Computed values

KInGe4Se10 (I-4) / r2SCAN+rVV10 / bulk modulus 13 GPa
Fe2Co3Al (Cmmm) / r2SCAN / bulk modulus 205 GPa
zinc-blende InSb / r2SCAN / bulk modulus 43 GPa; vs measured: bulk modulus = 47 GPa (zincblende)
PdAu (I41/amd) / r2SCAN / bulk modulus 169 GPa
CsSbTe2 (R3m) / PBEsol / bulk modulus 28 GPa
PdO2 (Pnnm) / r2SCAN / bulk modulus 208 GPa
Na7O2Cl3 (I4/mmm) / r2SCAN / bulk modulus 33 GPa
Mg2Mn12P7 (P-6) / r2SCAN / bulk modulus 100 GPa
Mo2Ni (I4/mcm) / EAM (force field) / bulk modulus 248 GPa
Dy4Te3S4 (C2/m) / r2SCAN+rVV10 / bulk modulus 59 GPa
HfMo5 (Cmmm) / PBEsol / bulk modulus 242 GPa
CoCO3 (R-3c) / r2SCAN+U, Reuss's bound at 300 K / bulk modulus 121 GPa; vs measured: bulk modulus = 125 GPa
Ni2CoTeO6 (R3) / r2SCAN+U / bulk modulus 176 GPa
IrNi2InB (P4/mmm) / HSE06 / bulk modulus 207 GPa
Sc4NiPt3 (Pmmm) / r2SCAN / bulk modulus 141 GPa
Pt3AlO8 (R-3m) / r2SCAN+rVV10 / bulk modulus 88 GPa
Mn2CoPo3 (P63/mcm) / r2SCAN / bulk modulus 53 GPa
MgZn2In2O6 (R3m) / MACE-MPA-0 (machine-learned potential) / bulk modulus 121 GPa
Y6AlN7 (I4/mmm) / PET-OMat-S (machine-learned potential) / bulk modulus 151 GPa
Ba3Si4P6 (P21/m) / r2SCAN / bulk modulus 55 GPa
Ag2FeCuP2O8 (P-4), in the Ag2FeCuAs2O8 lattice / PET-OMat-S (machine-learned potential) (remark: doubtful: it relaxed to a cell whose proportions differ from the given one's by over 8%) / bulk modulus 39 GPa
α-Bi2O3 / r2SCAN / bulk modulus 54 GPa; vs measured: bulk modulus = 85.4 GPa (alpha, monoclinic, powder, 300 K, high-pressure synchrotron XRD)
C15 NbCr2 / r2SCAN+rVV10 / bulk modulus 248 GPa; vs measured: bulk modulus = 229.4 GPa (experiment quoted from Chu et al. 1995)
SrAu2Al2 (P4/nmm) / r2SCAN / bulk modulus 83 GPa